Calculations on a Ni_In center in rock-salt InAs (1 out of 16) with r2SCAN meta-GGA yield a lattice parameter a of 5.656 Å, an average distance from the dopant site to its 6 nearest neighbors of 2.438 Å and a relative variation of the volume per atom of -1.482 %. Calculations on a P_N center in Fe3PtN in R-3m, no. 166 (1 out of 7) with r2SCAN meta-GGA yield a lattice parameter a of 5.500 Å, a unit-cell edge length c of 6.769 Å, an average distance from the dopant site to its 6 nearest neighbors of 2.161 Å and a relative variation of the volume per atom of 3.826 %. Experiment gives Zr2Ga (I4/mcm) a = 6.708, c = 5.437 Å (diffraction). Calculations on Zr2Ga in I4/mcm, no. 140 with HSE06+D3 yield a lattice parameter a of 6.579 Å and a unit-cell edge length c of 5.351 Å. Calculations on a Sn_Si center in BeHfSi in P63/mmc, no. 194 (1 out of 24) with r2SCAN meta-GGA yield a lattice parameter a of 3.713 Å, a unit-cell edge length c of 7.114 Å, an average distance from the dopant site to its 3 nearest neighbors of 2.269 Å and a relative variation of the volume per atom of 1.022 %. With r2SCAN meta-GGA, we obtain for an I_S center (site 2 of 3) in V5S8 in C2/m, no. 12 (1 out of 16) a lattice parameter a of 11.43 Å, a b-axis length of 6.936 Å, a unit-cell edge length c of 8.148 Å, an average distance from the dopant site to its 3 nearest neighbors of 2.745 Å and a relative variation of the volume per atom of 6.445 %. With r2SCAN meta-GGA, we obtain for ScBi2SbS6 in P1, no. 1 (-2.4% [001] uniaxial strain) a lattice parameter a of 8.157 Å, a b-axis length of 8.186 Å, a unit-cell edge length c of 7.956 Å, a calculated density of 4.918 g/cm³, a mean nearest-neighbour (NN) spacing of 2.552 Å and a shortest bond length from S to its first coordination sphere of 2.464 Å. With HSE06 hybrid DFT, we obtain for MgSc6HfO12 in C2, no. 5 a lattice parameter a of 11.85 Å, a b-axis length of 8.635 Å and a unit-cell edge length c of 5.827 Å. Experiment gives CaF2 (Fm-3m) a = 5.46 Å (host lattice for dilute Eu2+ doping) and a density of 3.18 g/cm³ (CaF2 type). Calculations on CaF2 in Fm-3m, no. 225 with r2SCAN meta-GGA yield a lattice parameter a of 5.439 Å, a calculated density of 3.223 g/cm³, a mean nearest-neighbour (NN) spacing of 2.355 Å and a smallest separation between any calcium atom and another atom of 2.355 Å. With HSE06 hybrid DFT, we obtain for ordered Mg0.25Cd0.75O in Pmmm, no. 47 (under biaxial strain of +3% in the (001) plane) a lattice parameter a of 3.339 Å, a b-axis length of 4.766 Å, a unit-cell edge length c of 6.413 Å, a calculated density of 6.924 g/cm³, a mean nearest-neighbour (NN) spacing of 2.281 Å and a shortest bond length from Cd to its first coordination sphere of 2.294 Å. Calculations on SrAgSCl in P4/nmm (-2.4% uniaxial strain along [001]) with r2SCAN meta-GGA yield a lattice parameter a of 4.478 Å, a unit-cell edge length c of 9.133 Å, a calculated density of 4.770 g/cm³, a mean nearest-neighbour (NN) spacing of 2.790 Å, a shortest bond length from S to its first coordination sphere of 2.690 Å and a distance from S to its farthest first-shell neighbor of 2.690 Å. Calculations on Sc6CuAuIn4 in I4/mmm, no. 139 (under biaxial strain of -3% in the (001) plane) with r2SCAN meta-GGA yield a lattice parameter a of 4.576 Å, a unit-cell edge length c of 23.66 Å, a calculated density of 6.633 g/cm³, a mean nearest-neighbour (NN) spacing of 2.977 Å, a shortest bond length from Sc to its first coordination sphere of 2.851 Å and a distance from Sc to its farthest first-shell neighbor of 3.401 Å. Measurements on MoO3 (Pnma) find a density of 4.7 g/cm³ (given as relative density). With r2SCAN meta-GGA, we obtain for MoO3 in Pnna, no. 52 a lattice parameter a of 5.622 Å, a b-axis length of 7.157 Å, a unit-cell edge length c of 5.456 Å, a calculated density of 4.355 g/cm³ and a mean nearest-neighbour (NN) spacing of 1.767 Å. With HSE06 hybrid DFT, we obtain for Mg2CdZnTe4 in Cm (-1% uniaxial strain along [001]) a lattice parameter a of 16.78 Å, a b-axis length of 4.541 Å, a unit-cell edge length c of 7.765 Å, a calculated density of 4.667 g/cm³, a mean nearest-neighbour (NN) spacing of 2.733 Å and a shortest bond length from Te to its first coordination sphere of 2.678 Å. When Cu2GeSe3 (Cc) is measured, a = 6.77, b = 11.862, c = 6.771 Å (single crystal, 293 K, single-crystal X-ray diffraction, on the paper's own axes). When Cu2GeSe3 (diamond type) is measured, the density is 5.65 g/cm³ (calculated from lattice constant). With r2SCAN meta-GGA, we obtain for Cu2GeSe3 in Cc a lattice parameter a of 6.784 Å, a b-axis length of 11.82 Å, a unit-cell edge length c of 6.827 Å, a calculated density of 5.609 g/cm³, a mean nearest-neighbour (NN) spacing of 2.385 Å and a conventional unit cell angle β of 109.2 degrees. In experiments on Cs2ZnGe3Se8 (P212121), a = 7.576, b = 12.619, c = 17.654 Å (293 K, diffraction, on the paper's own axes). Calculations on Cs2ZnGe3Se8 in P212121, no. 19 with r²SCAN-L yield a lattice parameter a of 7.632 Å, a b-axis length of 12.966 Å and a unit-cell edge length c of 17.854 Å. With r2SCAN meta-GGA, we obtain for ordered In0.5Ga0.5P0.25As0.75 in Pm, no. 6 a lattice parameter a of 5.816 Å, a b-axis length of 4.112 Å, a unit-cell edge length c of 8.285 Å and a conventional unit cell angle β of 90.09 degrees. With r2SCAN meta-GGA, we obtain for Mg4Pd2GaAl in P-6m2 a lattice parameter a of 4.377 Å, a unit-cell edge length c of 8.669 Å, a calculated density of 4.695 g/cm³ and a mean nearest-neighbour (NN) spacing of 2.706 Å. With HSE06 hybrid DFT, we obtain for ordered In0.5Al0.5Sb in P-4m2, no. 115 (under biaxial strain of -1.6% in the (001) plane) a lattice parameter a of 4.421 Å, a unit-cell edge length c of 12.91 Å, a calculated density of 5.072 g/cm³, a mean nearest-neighbour (NN) spacing of 2.720 Å, a shortest bond length from Al to its first coordination sphere of 2.674 Å and a distance from Al to its farthest first-shell neighbor of 2.685 Å. With DFT (PBEsol), we obtain for DyPtSb in I-4m2 (at 6 GPa) a lattice parameter a of 4.542 Å, a unit-cell edge length c of 6.445 Å, a calculated density of 11.97 g/cm³, a mean nearest-neighbour (NN) spacing of 2.784 Å, a shortest bond length from Dy to its first coordination sphere of 2.784 Å and a distance from Dy to its farthest first-shell neighbor of 2.784 Å. Calculations on a Ti_Y center in YScO4 in Cm, no. 8 (doped with 25% titanium) with r2SCAN meta-GGA yield a lattice parameter a of 6.568 Å, a b-axis length of 3.531 Å, a unit-cell edge length c of 5.908 Å, an average distance from the dopant site to its 7 nearest neighbors of 2.063 Å and a relative variation of the volume per atom of -3.511 %. Measurements on unstrained Ag2SiS3 (monoclinic, P21/c) find a density of 4.3988 g/cm³ (calculated from X-ray cell). Calculations on Ag2SiS3 in P21/c, no. 14 (+2% [010] uniaxial strain) with r2SCAN meta-GGA yield a lattice parameter a of 6.578 Å, a b-axis length of 6.782 Å, a unit-cell edge length c of 13.14 Å, a calculated density of 4.371 g/cm³, a mean nearest-neighbour (NN) spacing of 2.261 Å and a shortest bond length from Si to its first coordination sphere of 2.093 Å. Calculations on a C_N center in Ca2N in R-3m, no. 166 (1 out of 16) with r2SCAN meta-GGA yield a lattice parameter a of 3.609 Å, a unit-cell edge length c of 19.38 Å, an average distance from the dopant site to its 6 nearest neighbors of 2.471 Å and a relative variation of the volume per atom of 1.330 %. Calculations on Sb substituting for Pb in a sheet of CaPb2O2Cl2 (1 in 10) with HSE06 hybrid DFT yield a lattice parameter a of 3.898 Å, a b-axis length of 12.74 Å, a thickness between the outermost atoms of 3.795 Å, an average distance from the dopant site to its 3 nearest neighbors of 2.134 Å and a relative change in area per atom of 0.383 %. Experiment gives TaS2 (R3m) a = 3.32, c = 17.94 Å (3-layer polytype, powder X-ray diffraction). Experiment gives TaS2 (phase not stated) a density of 6.86 g/cm³. Calculations on 3R-TaS2 with r²SCAN+D3(BJ) yield a lattice parameter a of 3.319 Å, a unit-cell edge length c of 18.32 Å, a calculated density of 6.985 g/cm³, a mean nearest-neighbour (NN) spacing of 2.466 Å, a shortest bond length from Ta to its first coordination sphere of 2.465 Å and a distance from Ta to its farthest first-shell neighbor of 2.467 Å. Calculations on Al4Zr2C5 in R-3m, no. 166 (+1% [1-100] uniaxial strain) with r2SCAN meta-GGA yield a lattice parameter a of 3.364 Å, a unit-cell edge length c of 40.94 Å, a calculated density of 4.379 g/cm³, a mean nearest-neighbour (NN) spacing of 2.091 Å, a shortest bond length from Al to its first coordination sphere of 1.935 Å and a distance from Al to its farthest first-shell neighbor of 2.155 Å. Calculations on a Ga_Si center in chalcopyrite CdSiP2 (1 out of 8) with r2SCAN meta-GGA yield a lattice parameter a of 5.707 Å, a unit-cell edge length c of 10.52 Å, an average distance from the dopant site to its 4 nearest neighbors of 2.344 Å and a relative variation of the volume per atom of 0.844 %. Calculations on ordered Ga0.5Al0.5Sb in Pmm2, no. 25 with r2SCAN meta-GGA yield a lattice parameter a of 4.358 Å, a b-axis length of 4.358 Å and a unit-cell edge length c of 18.43 Å. Calculations on Y3Ag2Si4 in C2/m, no. 12 with r2SCAN meta-GGA yield a lattice parameter a of 10.73 Å, a b-axis length of 4.240 Å and a unit-cell edge length c of 8.211 Å. When Li2SiO3 (Cmc21) is measured, a = 9.394, b = 5.404, c = 4.649 Å (298 K, diffraction, on the paper's own axes). With r²SCAN0, we obtain for Li2SiO3 in Cmc21 a lattice parameter a of 9.307 Å, a b-axis length of 5.333 Å and a unit-cell edge length c of 4.632 Å. With r2SCAN meta-GGA, we obtain for Li substituting for Ag (site 1 of 4) in Ba3Ag8 in Immm (1 in 24) a lattice parameter a of 4.503 Å, a b-axis length of 4.759 Å, a unit-cell edge length c of 28.43 Å, an average distance from the dopant site to its 4 nearest neighbors of 2.736 Å and a relative variation of the volume per atom of -0.209 %. When Ba4Au3Ge20 (Pm-3n) is measured, a = 10.797 Å (clathrate type I, 298 K). Calculations on Ba4Au3Ge20 in Pm-3n with RPBE yield a lattice parameter a of 11.086 Å. Calculations on MgZnO2 in P-4m2 (+2% uniaxial strain along [001]) with r2SCAN meta-GGA yield a lattice parameter a of 3.212 Å, a unit-cell edge length c of 4.592 Å, a calculated density of 4.264 g/cm³, a mean nearest-neighbour (NN) spacing of 1.969 Å, a shortest bond length from Mg to its first coordination sphere of 1.963 Å and a distance from Mg to its farthest first-shell neighbor of 1.963 Å.